First-principles data

| Compound | Symmetry | Case | Theory | Remark | Highest zone-center phonon frequency [cm-1] | experiment |
|---|---|---|---|---|---|---|
| ClPo | C2/m | - | rVV10 | without LO-TO splitting | 214 | - |
| Cd₃Mg₂Te₅ | I4̄m2 | uniaxial ε_[100] = +2.4%, ε⊥ = 0 | DFT-PBEsol | without LO-TO splitting | 266 | - |
| ScPS₄ (scandium thiophosphate) | P1̄ | - | r2SCAN+rVV10 | without LO-TO splitting | 606 | - |
| HfPdAgCd | F-43m | - | hybrid DFT (HSE06) | without LO-TO splitting | 150 | - |
| Ge₂Re₃Sn | P6/mmm | at the lattice parameters of Mn₃SnGe₂ | DFT (r2SCAN) | without LO-TO splitting | 337 | - |
| CH7F5N6O2S | P-1 | at 2 GPa | r2SCAN+D3(BJ) | without LO-TO splitting | 3697 | - |
| SiTe (silicon monotelluride) | Cmc2₁ | (010)-plane biaxial strain: -1% | PET-OMAD-S+D3(BJ) (machine-learned potential) | doubtful: it relaxed to a cell whose proportions differ from the given one's by over 8%; without LO-TO splitting | 527 | - |
| Mg4RhAg | P4/mmm | - | DFT-PBEsol | without LO-TO splitting | 337 | - |
| B₄Zr₃ | Immm | at the lattice parameters of Nb₃B₄ | PET-OMAD-S (machine-learned potential) | without LO-TO splitting | 818 | - |
| Au₄Bi₄SiSn | Pm | ε_biax = +1.5% in the (001) plane, all other strains zero | DFT (r2SCAN) | without LO-TO splitting | 304 | - |
| FeC₂O₄·2H₂O | C2/c | - | r2SCAN+U+rVV10 | without LO-TO splitting | 3435 | - |
| HfS₂ (hafnium disulfide) | C2/m | - | DFT-PBEsol | without LO-TO splitting | 401 | HfS2 (P-3m1): highest zone-centre phonon 338 cm⁻¹ (Raman at room temperature) |
| NbRuSi | P6̄m2 | - | PET-OMAD-S (machine-learned potential) | without LO-TO splitting | 372 | - |
| H₅InRb₂ | P4/mmm | - | DFT (r2SCAN) | without LO-TO splitting | 1368 | - |
| Ga₂Te₅ (digallium pentatelluride) | I4/m | +0.75% uniaxial deformation along [100] | DFT-PBEsol | without LO-TO splitting | 231 | - |
| Hg5S3Te2 | I-4m2 | - | Stillinger-Weber (force field) | without LO-TO splitting | 340 | - |
| HfNbSe₃Te | P3m1 | - | optB88-vdW | without LO-TO splitting | 266 | - |
| Cd₅GaMn₂ | Pbam | - | PET-OMat-S (machine-learned potential) | without LO-TO splitting | 159 | - |
| AlFe₂Si | P4/mmm | - | DFT-PBEsol | without LO-TO splitting | 383 | - |
| Al₃Pd₂RhZr₃ | P6̄2m | - | DFT-PBEsol | without LO-TO splitting | 319 | - |
| NbW₆ | C2/m | - | GFN1-xTB (tight binding) | without LO-TO splitting | 256 | - |
| AsCdP₃Sn₂Zn | P1 | - | DFT-PBEsol | without LO-TO splitting | 336 | - |
| CoMoN₂ | P6₃mc | - | DFT (r2SCAN) | without LO-TO splitting | 834 | - |
| Zn3Ge | Pm-3m | - | vdW-DF3-opt2 | without LO-TO splitting | 158 | - |
| Zr2Cu2Ag2InAl | P-4m2 | - | DFT-PBEsol | without LO-TO splitting | 250 | - |
| AsGa₃P₂ | I4̄m2 | (001)-plane biaxial strain: -1% | DFT-PBEsol | without LO-TO splitting | 369 | - |
| MgO₆TiW | P3̄1c | - | DFT (r2SCAN) | has imaginary modes; without LO-TO splitting | 800 | - |
| AuHfSn | F4̄3m | - | hybrid DFT (HSE06) | without LO-TO splitting | 148 | - |
| AlSiSrZn₂ | Imm2 | - | HSEsol | without LO-TO splitting | 352 | - |
| Cd₂Pb₂S₅Sn | R3m | - | DFT (r2SCAN) | without LO-TO splitting | 254 | - |
| GeNi₃ | P6₃/mmc | -1.2% uniaxial deformation along [11̄00] | DFT-PBEsol | without LO-TO splitting | 305 | - |
| elpasolite F₆NaRb₂Y | - | - | DFT (r2SCAN) | has imaginary modes; without LO-TO splitting | 500 | - |